DFT results

PbSBr (No. 12) by r²SCAN+rVV10 → atomic volume 29.9 Å3/atom
BaCa8La2Y2Hf16Cu6Te13 (P4/mmm) by r2SCAN → atomic volume 26.4 Å3/atom
hexagonal zirconium(II) oxide (No. 189) by r2SCAN → atomic volume 12.9 Å3/atom; vs experiment: ZrO (Fm-3m): volume 12.33 Å³/atom (diffraction)
VCaBaF7 (No. 14) by r²SCAN+U → atomic volume 14.3 Å3/atom
MgCoSb (No. 216) by r2SCAN → atomic volume 18.0 Å3/atom
Fe13Ge3 (No. 221) by r2SCAN (remark: doubtful) → atomic volume 12.0 Å3/atom
LiInUSe3 (P21/m) by r²SCAN+rVV10 → atomic volume 27.5 Å3/atom
ZnCu2GeTe3S (No. 8) by r²SCAN+rVV10 → atomic volume 24.4 Å3/atom